Computed values

formula	symmetry	system	functional	remark	result	experiment
β-lithium aluminide	Fd-3m	+3% uniaxial strain along [111], other dimensions held	PET-OMat-S (machine-learned potential)	-	E_strain 4.972 meV atom⁻¹; uniaxial tensile stress (negative in compression) 3.148 GPa	-
cubic O12 Si3 Sr3 Tb2	Ia-3d	-	r2SCAN	-	enthalpy of formation -3.41 eV/atom	-
CuAu-ordered copper thiogallate	-	carriers: electrons	a thermal average over PBEsol's bands (fitted to HSE06's, with spin-orbit coupling)	-	m*_cond (electrons, HSE06 bands) 0.213 mₑ	-
orthorhombic B6 Ce1 Co2	Immm	-	PBE	-	calculated density 6.62 g/cm³; formation energy ΔEcp relative to the most competing phases 31 meV atom⁻¹; cohesive energy (E_coh) 6.27 eV/atom; density of states at the Fermi energy 0.75 per eV per atom	-
tetragonal sodium aluminium hydride	-	-	HSE06	-	calculated lowest direct bandgap 5.97 eV; calculated density 1.31 g/cm³	density = 1.27 g/cm³
Hf2 S3 Se3 Sn1	-	nanosheet, -3% biaxial strain in its plane	PBEsol	doubtful	valence band maximum below the vacuum level 5.87 eV	-
tetragonal UNBr (uranium nitride bromide)	I4/mmm	-	r2SCAN+rVV10	-	cell volume per atom 23.6 Å3/atom	UNBr (P4/nmm): volume = 20.61 Å³/atom (diffraction)
orthorhombic B4 Nb1 Ta1 Zr2	Pmm2	-	r2SCAN	-	net magnetic moment μ 0.00 μB per atom	-